First-principles data

PBEsol+DMFT predicts that CoZr₂ (I4/mcm, no. 140) has an electronic specific-heat coefficient γ of 9.144 mJ/(mol K²). Measurements on it find a Sommerfeld coefficient of 27.99 mJ/(mol K²) (at a low temperature, by calorimetry).